Simulation summary

DFT-r2SCAN gives BaZnAsO (P-3m1, no. 164) a Vzz at the O nucleus of 5.52 ×10²¹ V/m², an EFG asymmetry parameter η at the O site of 0.00, an absolute value of the nuclear quadrupole coupling constant of oxygen of 3.41 MHz and a frequency of the uppermost O NQR line of 1.02 MHz.
DFT-r2SCAN gives the Ca-Pd-Pt compound Ca2PdPt2 (C2/c, no. 15) a real part of the dielectric function at 633 nm of -0.44 and an ε2 at 633 nm of 18.
DFT-HSE06 gives B2O3 (boron oxide) (C2/m, no. 12) a theoretical band gap of 6.55 eV. Measurements on B2O3 (amorphous) find an optical gap of 7.2 eV.
PBE0 predicts that a Ca-on-Zr substitution paired with an Y-on-Zr substitution in monoclinic zirconia (remark: the host may rearrange around Ca_Zr–Y_Zr(0); the host may rearrange around Ca_Zr(0)) has a pair binding energy ((Ca_Zr–Y_Zr)[0] from Ca_Zr[0] + Y_Zr[0], isolated defects minus complex) of 0.82 eV.
DFT-r2SCAN gives La2Rh6P (lanthanum rhodium phosphide) (Fm-3m, no. 225) a Fermi-level density of states of 0.92 per eV per atom.
r2SCAN+rVV10 gives Tl3ErBr6 (thallium erbium bromide) (C2, no. 5) a me* at 6° from [101] of 0.58 m₀, an effective mass of electrons in the [10−1] direction of 0.75 m₀ and an electron effective mass along [010] of 0.87 m₀.
r2SCAN+rVV10 gives Zn3MnCr8Te16 (R3m) a mean Zn Bader volume of 17.3 Å^3, a mean Mn Bader volume of 16.9 Å^3, a mean Cr Bader volume of 12.2 Å^3 and a mean Te Bader volume of 35.6 Å^3.
DFT-r2SCAN predicts that PaTeClO6 (Imma) has a mh* (∥ a) of 1.7 m₀ and an effective mass of holes in the c direction of 33 m₀.
r2SCAN + SOC gives CaMgSi (Pnma) (remark: The undoped crystal's own electrons and holes change the coefficient by 10 μV/K or more up to 10¹⁸ per cm³ at 300 K, up to 10¹⁹ at 600 K and up to 10²⁰ at 900 K, and the second set's often at heavier doping and lower temperature too. Those values, of which some even have their sign reversed, hang on the gap, and on giving electrons and holes the same relaxation time. r2SCAN usually makes a gap too narrow. HSE06 gives these bands a gap of 0.29 eV) an intrinsic a-axis conductivity normalised by the relaxation time τ at room temperature of 0.15 ×10¹⁸ per Ω m s, an intrinsic a-axis conductivity normalised by the relaxation time τ at 600 K of 1.5 ×10¹⁸ per Ω m s, an intrinsic a-axis conductivity normalised by the relaxation time τ at 900 K of 3.8 ×10¹⁸ per Ω m s, an intrinsic b-axis conductivity normalised by the relaxation time τ at 600 K of 1.3 ×10¹⁸ per Ω m s and an intrinsic b-axis conductivity normalised by the relaxation time τ at 900 K of 4.6 ×10¹⁸ per Ω m s.
DFT-r2SCAN predicts that Y2Zn5Ga3 (P-4m2) has a 4d-projected local density of states at the Fermi level per eV per yttrium atom of 0.76, a 3d-projected local density of states at the Fermi level per eV per zinc atom of 0.010, a 4s-projected local density of states at the Fermi level per eV per gallium atom of 0.029 and a 4p-projected local density of states at the Fermi level per eV per gallium atom of 0.22.
DFT-r2SCAN predicts that the V-W-Cr compound V3WCr4 (P4/mmm, no. 123) has a V/N of 12.9 A^3/atom.
r2SCAN+rVV10 with HSE06 band edges predicts that hexagonal MoS2(0001) on cubic Ge(100), coincidence cell 2 has a valence band offset (MoS2 relative to Ge) of -0.986 eV and a conduction band offset (MoS2 relative to Ge) of -0.211 eV.
DFT-PBEsol predicts that the Fe-Al compound Fe2Al3 (P-3m1, no. 164) (on the lattice of Fe2Ga3) has an electronic DOS in a window of about ±0.2 eV centered on the Fermi energy of 0.842 states/eV per atom, an electron spin polarization in an energy window around EF of -53.84 % and a max. atomic spin moment ms of 1.735 μ_B.
DFT-HSE06 predicts that a random solid solution of Sr0.25Ba0.75Bi2Ta2O9 (I4/mmm, no. 139) (remark: The cell didn't keep the structure that is given, since the atoms of one kind of site moved 0.51 Å together, so its values are those of a distorted form) has a theoretical band gap of 3.71 eV.
DFT-r2SCAN predicts that USbAs (P4/nmm, no. 129) has an absorptive part of the interband relative permittivity at 0.5 eV of 52, an absorptive part of the interband relative permittivity at 0.75 eV of 48, an absorptive part of the interband relative permittivity at 1 eV of 32, an absorptive part of the interband relative permittivity at 1.25 eV of 28, an absorptive part of the interband relative permittivity at 1.5 eV of 23 and an absorptive part of the interband relative permittivity at 2 eV of 19.
r2SCAN+rVV10 predicts that Sn(CH3)2(SCN)2 (Pmmn, no. 59) has an energy above the convex hull of 285 meV atom⁻¹, a crystal binding energy relative to isolated atoms of 4.28 eV per atom, a theoretical density of 2.18 g/cc and a formation energy with SOC of -0.013 eV per atom.
r2SCAN+rVV10 predicts that NaPbLaTe3 (sodium lead lanthanum telluride) (Imm2, no. 44) has a theoretical density of 6.08 g/cc, a ΔE vs. competing phases of 12 meV atom⁻¹ and a crystal binding energy relative to isolated atoms of 3.91 eV per atom.
DFT-r2SCAN gives olivine-type LiScSiO4 a Vzz at the Li nucleus of 0.103 ×10²¹ V/m², an EFG asymmetry parameter η at the Li site of 0.85, an absolute value of the nuclear quadrupole coupling constant of lithium of 0.100 MHz, a frequency of the uppermost Li NQR line of 0.056 MHz, a Vzz at the Sc nucleus of 3.52 ×10²¹ V/m² and an EFG asymmetry parameter η at the Sc site of 0.51.
r2SCAN+U shifted to the HSE06 gap gives InCrO4 (indium chromium oxide) (Cmcm, no. 63) a refractive index along the a axis at 589 nm of 2.09, an index of refraction along b at a wavelength of 589 nm of 2.16 and an index of refraction along c at a wavelength of 589 nm of 2.22.
r2SCAN+rVV10 predicts that Ba2Y2Bi2S (barium yttrium bismuth sulfide) (I4/mmm, no. 139) has a bulk modulus B of 45 GPa.
r2SCAN+rVV10 predicts that Nb2Se (P4/nmm) has a formation energy per atom of -0.63 eV per atom.
rVV10 gives Zr2SnS2Se4 (P3m1, no. 156) (-2.4% uniaxial strain along [11-20]) (remark: doubtful: the gap is so narrow that the bands may be crossed or inverted) a theoretical lowest direct bandgap of 0.636 eV.
DFT-r2SCAN predicts that B2 LiAg has an absorptive part of the interband relative permittivity at 0.5 eV of 25, an absorptive part of the interband relative permittivity at 0.75 eV of 25, an absorptive part of the interband relative permittivity at 1 eV of 34, an absorptive part of the interband relative permittivity at 1.25 eV of 27, an absorptive part of the interband relative permittivity at 1.5 eV of 11 and an absorptive part of the interband relative permittivity at 2 eV of 4.0.
DFT-r2SCAN gives AgCO2N6 (P2/c, no. 13) a silver 4d occupation number per atom of 9.9, a centre of gravity of the occupied Ag 4d states with respect to the top of the valence band of -1.76 eV, a carbon 2p occupation number per atom of 1.9, a centre of gravity of the occupied C 2p states with respect to the top of the valence band of -6.73 eV, an oxygen 2p occupation number per atom of 4.5 and a centre of gravity of the occupied O 2p states with respect to the top of the valence band of -3.83 eV.
DFT-HSE06 predicts that HgZnTe2 (mercury zinc telluride) (P-4m2, no. 115) has a theoretical lowest direct bandgap of 0.816 eV.
r2SCAN+rVV10 predicts that La6GeSe3S2 (C2/m, no. 12) has a Vzz at the Ge nucleus of 0.64 ×10²¹ V/m², an EFG asymmetry parameter η at the Ge site of 0.88, an absolute value of the nuclear quadrupole coupling constant of germanium of 3.05 MHz, a frequency of the uppermost Ge NQR line of 0.474 MHz, a Vzz at the S nucleus of -0.45 ×10²¹ V/m² and an EFG asymmetry parameter η at the S site of 0.37.
DFT-HSE06 gives a Sn-on-Bi substitution in YBiSe3 (yttrium bismuth selenide) (P21/m, no. 11) a (+/0) CTL above the VBM of 0.83 eV, a (+/0) CTL below the CBM of 1.09 eV, a (0/−) CTL above the VBM of 0.85 eV and a (0/−) CTL below the CBM of 1.07 eV.
DFT-r2SCAN gives the Cu-Ag-Ga compound CuAgGa4 (P4/mmm, no. 123) a bare Drude plasma energy of 7.50 eV, a smallest principal Drude plasma energy ħω_p of 6.53 eV, a lowest plasmon energy of 13.66 eV, a LSPR quality factor −ε′/ε″ (λ = 633 nm) of 0.51, a solar absorptance of an opaque sample of 22 % and a visible light transmittance of a 10 nm film of 11 %.
DFT-r2SCAN predicts that Li8GdO6 (lithium gadolinium oxide) (R-3, no. 148) has a magnetic moment of 0.40 μB per atom.
DFT-r2SCAN gives the Mg-Co-Ru-Sn compound MgCoRuSn (F-43m, no. 216) an absorptive part of the interband relative permittivity at 3 eV of 7.2 and an absorptive part of the interband relative permittivity at 5 eV of 8.1.
HSE12s gives rutile germanium dioxide (+4.5% shear strain between [001] and [110]) (remark: without LO-TO splitting) a top zone-centre optical mode of 901 cm⁻¹. Experimentally, unstrained GeO2 (rutile, P42/mnm) has a highest zone-centre phonon of 870 cm⁻¹ (single crystal, nonpolarized backscattering Raman).
DFT-r2SCAN gives the La-Ga-Al compound LaGa4Al (Cmcm, no. 63) an absolute value of the nuclear quadrupole coupling constant of aluminum of 2.77 MHz and a frequency of the uppermost Al NQR line of 0.806 MHz.